DFT results

r2SCAN run on ZnTiHfC [R3m] (remark: metallic, and in good metals electrons carry most of the heat) finished: bulk-to-shear modulus ratio = 2.19, speed of sound (longitudinal) = 4.94 km s⁻¹, transverse wave speed cT = 2.63 km s⁻¹, average elastic wave velocity vm = 2.94 km s⁻¹, θ_Debye = 356 K, minimum lattice contribution to the thermal conductivity = 0.94 W/(m·K)
r2SCAN run on ilmenite-type SnZnO3 finished: bulk-to-shear modulus ratio = 3.55, speed of sound (longitudinal) = 5.88 km s⁻¹, transverse wave speed cT = 2.66 km s⁻¹, average elastic wave velocity vm = 3.00 km s⁻¹, θ_Debye = 397 K, minimum lattice contribution to the thermal conductivity = 1.2 W/(m·K)
r2SCAN run on Cu2ZnSiSe2S2 [Fmm2] finished: bulk-to-shear modulus ratio = 2.29, speed of sound (longitudinal) = 5.15 km s⁻¹, transverse wave speed cT = 2.70 km s⁻¹, average elastic wave velocity vm = 3.02 km s⁻¹, θ_Debye = 335 K, minimum lattice contribution to the thermal conductivity = 0.81 W/(m·K)
r2SCAN+rVV10 run on Ba3SeS2 [Immm] finished: bulk-to-shear modulus ratio = 1.74, speed of sound (longitudinal) = 4.15 km s⁻¹, transverse wave speed cT = 2.37 km s⁻¹, average elastic wave velocity vm = 2.63 km s⁻¹, θ_Debye = 242 K, minimum lattice contribution to the thermal conductivity = 0.47 W/(m·K)
r2SCAN run on Sn2GeAsP2 [Fmm2] (remark: metallic, and in good metals electrons carry most of the heat) finished: bulk-to-shear modulus ratio = 1.70, speed of sound (longitudinal) = 4.64 km s⁻¹, transverse wave speed cT = 2.67 km s⁻¹, average elastic wave velocity vm = 2.96 km s⁻¹, θ_Debye = 316 K, minimum lattice contribution to the thermal conductivity = 0.71 W/(m·K)
r2SCAN+rVV10 run on NH4C2HO4 [P2_1/c] finished: bulk-to-shear modulus ratio = 2.83, speed of sound (longitudinal) = 4.61 km s⁻¹, transverse wave speed cT = 2.26 km s⁻¹, average elastic wave velocity vm = 2.54 km s⁻¹, θ_Debye = 368 K, minimum lattice contribution to the thermal conductivity = 1.2 W/(m·K)
r2SCAN+U run on ZnTi2P3O12 [R-3c] finished: bulk-to-shear modulus ratio = 2.50, speed of sound (longitudinal) = 8.10 km s⁻¹, transverse wave speed cT = 4.14 km s⁻¹, average elastic wave velocity vm = 4.64 km s⁻¹, θ_Debye = 600 K, minimum lattice contribution to the thermal conductivity = 1.7 W/(m·K)
r2SCAN+rVV10 run on C15H24Cl2FeN24O8 [R3] finished: bulk-to-shear modulus ratio = 3.80, speed of sound (longitudinal) = 3.34 km s⁻¹, transverse wave speed cT = 1.47 km s⁻¹, average elastic wave velocity vm = 1.66 km s⁻¹, θ_Debye = 233 K, minimum lattice contribution to the thermal conductivity = 0.78 W/(m·K)
r2SCAN run on SnMgY2O6 [R3] finished: bulk-to-shear modulus ratio = 1.89, speed of sound (longitudinal) = 6.38 km s⁻¹, transverse wave speed cT = 3.56 km s⁻¹, average elastic wave velocity vm = 3.96 km s⁻¹, θ_Debye = 508 K, minimum lattice contribution to the thermal conductivity = 1.4 W/(m·K)
r2SCAN+rVV10 run on AgCdInS3 [Cm] finished: bulk-to-shear modulus ratio = 4.50, speed of sound (longitudinal) = 4.06 km s⁻¹, transverse wave speed cT = 1.68 km s⁻¹, average elastic wave velocity vm = 1.90 km s⁻¹, θ_Debye = 195 K, minimum lattice contribution to the thermal conductivity = 0.49 W/(m·K)
r2SCAN run on Al4NiBa [Cmcm] (remark: metallic, and in good metals electrons carry most of the heat) finished: bulk-to-shear modulus ratio = 1.24, speed of sound (longitudinal) = 5.45 km s⁻¹, transverse wave speed cT = 3.40 km s⁻¹, average elastic wave velocity vm = 3.75 km s⁻¹, θ_Debye = 410 K, minimum lattice contribution to the thermal conductivity = 0.92 W/(m·K)
r2SCAN run on Hf3ZrO8 [P-1] finished: bulk-to-shear modulus ratio = 2.01, speed of sound (longitudinal) = 6.11 km s⁻¹, transverse wave speed cT = 3.34 km s⁻¹, average elastic wave velocity vm = 3.72 km s⁻¹, θ_Debye = 490 K, minimum lattice contribution to the thermal conductivity = 1.4 W/(m·K)
r2SCAN+rVV10 run on Sn6Te5Se [C2/m] finished: bulk-to-shear modulus ratio = 1.53, speed of sound (longitudinal) = 3.73 km s⁻¹, transverse wave speed cT = 2.20 km s⁻¹, average elastic wave velocity vm = 2.44 km s⁻¹, θ_Debye = 232 K, minimum lattice contribution to the thermal conductivity = 0.46 W/(m·K)
r2SCAN+rVV10 run on AlBa2SbSe5 [Cmc2_1] finished: bulk-to-shear modulus ratio = 2.00, speed of sound (longitudinal) = 3.62 km s⁻¹, transverse wave speed cT = 1.98 km s⁻¹, average elastic wave velocity vm = 2.21 km s⁻¹, θ_Debye = 214 K, minimum lattice contribution to the thermal conductivity = 0.45 W/(m·K)
r2SCAN run on InAg2PdMg4 [R-3m] (remark: metallic, and in good metals electrons carry most of the heat) finished: bulk-to-shear modulus ratio = 2.51, speed of sound (longitudinal) = 4.19 km s⁻¹, transverse wave speed cT = 2.14 km s⁻¹, average elastic wave velocity vm = 2.40 km s⁻¹, θ_Debye = 270 K, minimum lattice contribution to the thermal conductivity = 0.68 W/(m·K)
r2SCAN run on FeNi6Cu [P-6m2] (remark: metallic, and in good metals electrons carry most of the heat) finished: bulk-to-shear modulus ratio = 2.41, speed of sound (longitudinal) = 5.95 km s⁻¹, transverse wave speed cT = 3.07 km s⁻¹, average elastic wave velocity vm = 3.44 km s⁻¹, θ_Debye = 463 K, minimum lattice contribution to the thermal conductivity = 1.4 W/(m·K)
r2SCAN run on TaCuBa2O6 [Fm-3m] finished: bulk-to-shear modulus ratio = 1.73, speed of sound (longitudinal) = 5.87 km s⁻¹, transverse wave speed cT = 3.35 km s⁻¹, average elastic wave velocity vm = 3.73 km s⁻¹, θ_Debye = 470 K, minimum lattice contribution to the thermal conductivity = 1.3 W/(m·K)
r2SCAN run on IrCaO3 [R-3] (remark: metallic, and in good metals electrons carry most of the heat) finished: bulk-to-shear modulus ratio = 3.34, speed of sound (longitudinal) = 5.37 km s⁻¹, transverse wave speed cT = 2.48 km s⁻¹, average elastic wave velocity vm = 2.80 km s⁻¹, θ_Debye = 358 K, minimum lattice contribution to the thermal conductivity = 1.1 W/(m·K) [experiment: IrCaO3 (Cmcm): Debye temperature = 433 K (polycrystal, calorimetric, Cp/T against T^2 below 14 K)]
r2SCAN run on GaCoGe2 [Cmcm] (remark: metallic, and in good metals electrons carry most of the heat) finished: bulk-to-shear modulus ratio = 2.11, speed of sound (longitudinal) = 5.01 km s⁻¹, transverse wave speed cT = 2.70 km s⁻¹, average elastic wave velocity vm = 3.01 km s⁻¹, θ_Debye = 365 K, minimum lattice contribution to the thermal conductivity = 0.96 W/(m·K)
r2SCAN+rVV10 run on SnSbSe3 [R3m] (remark: metallic, and in good metals electrons carry most of the heat) finished: bulk-to-shear modulus ratio = 3.24, speed of sound (longitudinal) = 3.03 km s⁻¹, transverse wave speed cT = 1.42 km s⁻¹, average elastic wave velocity vm = 1.59 km s⁻¹, θ_Debye = 159 K, minimum lattice contribution to the thermal conductivity = 0.37 W/(m·K)
r2SCAN run on IrHfSi [Pnma] (remark: metallic, and in good metals electrons carry most of the heat) finished: bulk-to-shear modulus ratio = 1.84, speed of sound (longitudinal) = 5.28 km s⁻¹, transverse wave speed cT = 2.97 km s⁻¹, average elastic wave velocity vm = 3.30 km s⁻¹, θ_Debye = 393 K, minimum lattice contribution to the thermal conductivity = 1.0 W/(m·K) [experiment: Debye temperature = 323 K (orthorhombic Co2Si-type, ceramic, calorimetric, low-temperature heat capacity)]
r2SCAN run on SnTh3N3 [C2/m] (remark: metallic, and in good metals electrons carry most of the heat) finished: bulk-to-shear modulus ratio = 2.37, speed of sound (longitudinal) = 4.25 km s⁻¹, transverse wave speed cT = 2.21 km s⁻¹, average elastic wave velocity vm = 2.47 km s⁻¹, θ_Debye = 263 K, minimum lattice contribution to the thermal conductivity = 0.61 W/(m·K)
r2SCAN run on In4Mg2La3 [C2/m] (remark: metallic, and in good metals electrons carry most of the heat) finished: bulk-to-shear modulus ratio = 1.41, speed of sound (longitudinal) = 4.00 km s⁻¹, transverse wave speed cT = 2.42 km s⁻¹, average elastic wave velocity vm = 2.67 km s⁻¹, θ_Debye = 260 K, minimum lattice contribution to the thermal conductivity = 0.52 W/(m·K)
r2SCAN run on AlTa2B6 [P6/mmm] (remark: metallic, and in good metals electrons carry most of the heat) finished: bulk-to-shear modulus ratio = 1.62, speed of sound (longitudinal) = 7.28 km s⁻¹, transverse wave speed cT = 4.24 km s⁻¹, average elastic wave velocity vm = 4.70 km s⁻¹, θ_Debye = 676 K, minimum lattice contribution to the thermal conductivity = 2.0 W/(m·K)